{"compound": "V2FeCo2", "space_group": "#36", "method": "r2SCAN", "largest spin magnetic moment in an atom-centered sphere [μB]": 2.09, "energy of the lowest competing magnetic order relative to the lowest altermagnetic order [meV per magnetic atom]": -46}
{"compound": "CrMnRu2", "space_group": "#38", "method": "r2SCAN", "largest spin magnetic moment in an atom-centered sphere [μB]": 3.15}
{"compound": "CeMnAsO", "space_group": "P4/nmm", "method": "r2SCAN", "largest spin magnetic moment in an atom-centered sphere [μB]": 3.86, "measured": "ordered moment 3.32 μB (for Mn, 2 K, neutron powder diffraction)"}
{"compound": "La2Co2Si2C", "space_group": "#12", "method": "r2SCAN", "largest spin magnetic moment in an atom-centered sphere [μB]": 0.55}